rock-salt strontium oxide (space group Fm-3m, No. 225); r2SCAN meta-GGA; polycrystalline longitudinal sound velocity: 5.907 km/s; speed of sound (shear waves, polycrystal): 3.477 km/s; Debye temperature from elastic constants: 443.8 K; vs observed: longitudinal speed of sound = 5.674 km/s (rock salt, single crystal, 300 K, Hill average from single-crystal constants, ultrasonic pulse), transverse speed of sound = 3.435 km/s (rock salt, single crystal, 298 K, Hill average from single-crystal constants, ultrasonic pulse), Debye temperature = 438.5 K (rock salt, 296 K, from elastic constants, Hill average of single-crystal elastic constants, ultrasonic pulse)
B2 YZn; DFT (PBEsol); polycrystalline longitudinal sound velocity: 4.401 km/s; speed of sound (shear waves, polycrystal): 2.446 km/s; Debye temperature from elastic constants: 290.4 K; vs observed: Debye temperature = 307 K (from the elastic constants, on a single crystal)
rock-salt cadmium oxide; DFT (PBE); polycrystalline longitudinal sound velocity: 4.869 km/s; speed of sound (shear waves, polycrystal): 2.359 km/s; Debye temperature from elastic constants: 330.1 K; vs observed: Debye temperature = 255 K (NaCl structure, diffraction, divalent-ion scattering factors, X-ray Debye-Waller factors)
galena (lead sulfide) (space group Fm-3m, No. 225), at 3 GPa; DFT-LDA; polycrystalline longitudinal sound velocity: 3.920 km/s; speed of sound (shear waves, polycrystal): 2.117 km/s; Debye temperature from elastic constants: 244.5 K; vs observed: PbS (Fm-3m) at ambient pressure: longitudinal speed of sound = 3.75 km/s (298 K), Debye temperature = 227 K (200 K, calorimetric); PbS (NaCl type, Fm-3m) at ambient pressure: transverse speed of sound = 1910 m/s, or 1.91 km/s
half-Heusler ScNiSb; PET-OMAD-S (machine-learned potential); polycrystalline longitudinal sound velocity: 5.311 km/s; speed of sound (shear waves, polycrystal): 3.039 km/s; Debye temperature from elastic constants: 381.3 K
AgMo₃ (space group Pm-3m, No. 221); EAM (force field); polycrystalline longitudinal sound velocity: 4.811 km/s; speed of sound (shear waves, polycrystal): 2.252 km/s; Debye temperature from elastic constants: 290.6 K
rock-salt BaSe (space group Fm-3m), -1% biaxial strain in the (001) plane; DFT (PBEsol); polycrystalline longitudinal sound velocity: 3.801 km/s; speed of sound (shear waves, polycrystal): 2.127 km/s; Debye temperature from elastic constants: 216.2 K
NaCl-type tin selenide; DFT (PBEsol); polycrystalline longitudinal sound velocity: 3.905 km/s; speed of sound (shear waves, polycrystal): 2.178 km/s; Debye temperature from elastic constants: 242.9 K; vs observed: SnSe (Pnma): transverse speed of sound = 1250 m/s (ultrasonic pulse echo), Debye temperature = 142 K (single crystal, 300 K, from elastic constants, from sound velocities along b, ultrasonic pulse-echo); SnSe (α, Pnma): longitudinal speed of sound = 2717 m/s
Ga3AlAs4 (space group R3m); DFT (PBEsol); polycrystalline longitudinal sound velocity: 5.086 km/s; speed of sound (shear waves, polycrystal): 2.936 km/s; Debye temperature from elastic constants: 342.5 K
sodium chloride; DFT-LDA; polycrystalline longitudinal sound velocity: 4.860 km/s; speed of sound (shear waves, polycrystal): 2.739 km/s; Debye temperature from elastic constants: 331.4 K; vs observed: longitudinal speed of sound = 4780 m/s, transverse speed of sound = 2.59 km/s (halite), Debye temperature = 321 K (cubic, single crystal)
L12 scandium trialuminide (space group Pm-3m, No. 221), at 15 GPa; PET-OMAD-S (machine-learned potential); polycrystalline longitudinal sound velocity: 8.768 km/s; speed of sound (shear waves, polycrystal): 5.236 km/s; Debye temperature from elastic constants: 704.2 K
Ta₃Sb (space group Pm-3n, No. 223); PET-OMAD-S (machine-learned potential); polycrystalline longitudinal sound velocity: 4.484 km/s; speed of sound (shear waves, polycrystal): 2.429 km/s; Debye temperature from elastic constants: 308.1 K
BN (space group F-43m), -4.5% biaxial strain in the (001) plane; DFT (PBEsol); polycrystalline longitudinal sound velocity: 16.86 km/s; speed of sound (shear waves, polycrystal): 10.70 km/s; Debye temperature from elastic constants: 1989 K; vs observed: unstrained BN (cubic, F-43m): longitudinal speed of sound = 16365 m/s (polycrystal, sintered single-phase compact); unstrained BN (zincblende, F-43m): transverse speed of sound = 10780 m/s (orientational average, from measured elastic moduli), Debye temperature = 1700 K (derived from infrared spectrum, infrared spectroscopy)
inverse perovskite Ti₃InC; PET-OMAD-S (machine-learned potential); polycrystalline longitudinal sound velocity: 6.447 km/s; speed of sound (shear waves, polycrystal): 3.610 km/s; Debye temperature from elastic constants: 487.2 K
NbMo (space group Pm-3m, No. 221), 1/1 superlattice; DFT (PBE); polycrystalline longitudinal sound velocity: 5.878 km/s; speed of sound (shear waves, polycrystal): 2.913 km/s; Debye temperature from elastic constants: 379.9 K; vs observed: Nb0.5Mo0.5 (alloy, bcc, Im-3m): Debye temperature = 380 K (calorimetric)
TiTaMo₂ (space group Fm-3m, No. 225); EAM (force field); polycrystalline longitudinal sound velocity: 5.494 km/s; speed of sound (shear waves, polycrystal): 2.856 km/s; Debye temperature from elastic constants: 373.8 K